DFT results

According to GW (G0W0 from r2SCAN), Ta2O5 [Pmmn] has a theoretical Eg (direct) of 4.560 eV. When Ta2O5 (Amm2) is measured, the band gap is 4.0 eV (powder, diffuse reflectance). At the r2SCAN+rVV10 level, carbon disulfide (CS2) [Pnma, no. 62] shows a theoretical Eg (direct) of 3.592 eV.